Computed values

With a hybrid's calculation of manganese's light (HSE06 ΔSCF on r²SCAN+U's structure, scaled to measurement), we obtain for Ba2O6SrTe (space group C2/m, #12) an emission energy E_em of Mn²⁺ of 2.393 eV.

With r²SCAN+rVV10 with HSE06 band edges, we obtain for the SrGeTeO6 (11-20)/GaAs (100) heterointerface a valence band offset of SrGeTeO6 with respect to GaAs of -3.32 eV and a conduction band offset of SrGeTeO6 with respect to GaAs of 0.616 eV.

With r²SCAN+U, we obtain for Au2FeInO6 (space group C2/c, #15) an elastic stiffness constant C11 of 383 GPa, an elastic stiffness constant C12 of 142 GPa, an elastic stiffness constant C13 of 143 GPa, an elastic stiffness constant C22 of 285 GPa, an elastic stiffness constant C23 of 127 GPa and an elastic stiffness constant C33 of 173 GPa.

Calculations on In_Te^0 in Bi2InPd7Te2 (space group I4/mmm, #139) (pure-element reservoirs, 24-atom supercell) with DFT-PBEsol yield an E_f of 0.10 eV.

With DFT-HSE06, we obtain for Bi2Hf6Sn (space group P-6, #174) a theoretical band-gap energy of 0.00 eV.

Calculations on AsCuSr (space group P63/mmc, #194) with DFT-HSE06 yield a wavenumber of the lowest-lying optical phonon at the Brillouin zone centre (negative if imaginary) of 80.05 1/cm.

Calculations on SrCaZn2As3 (space group C2/m) with DFT-r2SCAN yield an average volume per atom of 22.8 Å^3/atom.

Calculations on BaCaCuGa (space group R3m, #160) with DFT-r2SCAN yield a heat of formation of -0.26 eV atom⁻¹.

Calculations on electrons trapped by the film itself in non-crystalline Hf16.67O66.67Si16.67 with DFT-HSE06 (remark: this method missed its lab check; a learned potential made the glass) yield a SD of vertical charge transition level from E_VBM across defect sites (q: -1 → 0) of 0.26 eV and a SD of vertical charge transition level from E_VBM across defect sites (q: -2 → -1) of 1.60 eV.

Calculations on BaCaGeS4 (space group P21/m, #11) with evGW0@r²SCAN yield a theoretical band-gap energy of 4.42 eV.

Calculations on Ca2Ag4Zn3Ga (space group P-4m2) with DFT-r2SCAN yield an elastic stiffness constant C11 of 65.4 GPa, an elastic stiffness constant C12 of 60.6 GPa, an elastic stiffness constant C13 of 63.8 GPa, an elastic stiffness constant C33 of 92.0 GPa, an elastic stiffness constant C44 of 19.7 GPa and an elastic stiffness constant C66 of 20.3 GPa.

Calculations on ordered Hg0.6Zn0.4Te (space group R-3m, #166) with DFT-HSE06 yield a theoretical band-gap energy of 0.00 eV.